hybrid DFT (HSE06) gives YbLu2O4 (space group #227) a calculated band gap of 1.82 eV. DFT (r2SCAN) gives Y2IrGe4 (space group Amm2) a density of 7.73 g/cm³, a cohesive energy of 5.11 eV/atom and a states at Fermi level of 0.53 per eV per atom. optB88-vdW predicts that HgZnSe2 (space group #160) has a formation energy of -0.40 eV/atom. LAK predicts that manganese distannide (space group #140) (-2.25% biaxial strain parallel to (100)) has a calculated band gap of 0.00 eV. DFT-PBE predicts that KO3Br (space group #160) has a volume of 18.9 Å³/atom. Experimentally, it has a volume of 16.95 Å³/atom (diffraction). GFN1-xTB (tight binding) gives fluorite-type nickel disilicide (pressure: 20 GPa) a volume of 12.9 Å³/atom. Measurements on NiSi2 (Fm-3m) at ambient pressure find a volume of 13.17 Å³/atom (diffraction). DFT (r2SCAN) predicts that Na2HgF4 (space group #65) has a density of 4.97 g/cm³, an energy above competing phases of 67 meV/atom and a cohesive energy of 3.19 eV/atom. r2SCAN+rVV10 gives KAcS2 (space group #227) a density of 4.49 g/cm³, an energy above competing phases of -75 meV/atom and a cohesive energy of 4.92 eV/atom.